With r²SCAN, we obtain for Zr2MnSrN4 [Cmcm] an average volume per atom of 13.3 Å³ per atom.
With AM05, we obtain for kyawthuite (BiSbO4) [C2/c] an average volume per atom of 13.3 Å³ per atom. As measured, BiSbO4 (C2/c) has a volume of 12.86 Å³/atom (293 K, diffraction).
With PBEsol, we obtain for BiScBa2N6 [P4/mmm] (2:2 superlattice) an average volume per atom of 15.8 Å³ per atom.
With r²SCAN+rVV10, we obtain for AcLaNa2S4 [P2/m] an average volume per atom of 26.0 Å³ per atom.
With MACE-MPA-0 (machine-learned potential), we obtain for Hf5C4As [Immm] an average volume per atom of 13.9 Å³ per atom.
With r²SCAN+rVV10, we obtain for C16H14O5 [P2_1] an average volume per atom of 9.7 Å³ per atom.
Calculations on eta-Ti3N2 [R-3m] (at 5 GPa) with PBEsol yield an average volume per atom of 10.7 Å³ per atom.
Calculations on ZnAg2Sc [Cmcm] with r²SCAN yield an average volume per atom of 17.7 Å³ per atom.
Calculations on ordered SrZn2Sn0.5Ge1.5 [P-4m2] with r²SCAN yield an average volume per atom of 21.2 Å³ per atom.
Calculations on AgCs2SiBr5Cl [I4mm] with PET-OMAD-S (machine-learned potential) yield an average volume per atom of 29.5 Å³ per atom.
With r²SCAN+rVV10, we obtain for PbCs2Cl3F [Immm] an average volume per atom of 33.9 Å³ per atom.
Calculations on ZnSr2 [C2/m] with r²SCAN yield an average volume per atom of 39.9 Å³ per atom.